A Ba vacancy in Ba2LaSbO6 (R-3, #148) was studied in HSE06 hybrid DFT, where its (0/2-) transition level above the valence band equals 0.83 eV and its (0/2-) transition level below the conduction band equals 5.02 eV.

Ni8Ge2B3 (Pmmn, #59) was studied in DFT (PBEsol), where its room-temperature resistivity equals 22.0 μΩ cm.

Within r2SCAN meta-GGA, Ga4Ti3O12 (C2/m) is found to have a calculated Eg (direct) of 2.91 eV.

Within r2SCAN+rVV10, Ba2InPbP (P2_1/m, #11) is found to have an interband part of Im ε(ω) at a photon energy of 0.5 eV of 0.51, an interband part of Im ε(ω) at a photon energy of 0.75 eV of 11, an interband part of Im ε(ω) at a photon energy of 1 eV of 15, an interband part of Im ε(ω) at a photon energy of 1.25 eV of 15, an interband part of Im ε(ω) at a photon energy of 1.5 eV of 13 and an interband part of Im ε(ω) at a photon energy of 2 eV of 12.

Rb2HOCl (P21/m) was studied in DFT (PBEsol), where its static dielectric constant equals 7.0.

Within MACE-MPA-0 (machine-learned potential), Sc2Fe2Al (Immm, #71) is found to have a wavenumber of the lowest-lying optical phonon at the Brillouin zone centre (negative if imaginary) of 145.4 1/cm.

In the lab, TiRh (P4/mmm) shows a volume of 14.60 Å³/atom (diffraction). Within BLYP, tetragonal TiRh is found to have a V/N of 15.6 A^3/atom.

Within SG4, Cs2KTl3I6 (Cm, #8) is found to have an orientationally averaged effective hole mass (harmonic average) of 1.940 m₀ and an energy of mixing ΔE_mix (reference states: KTlI2 and CsTlI2, both in space group R3m) of 2.777 meV/atom.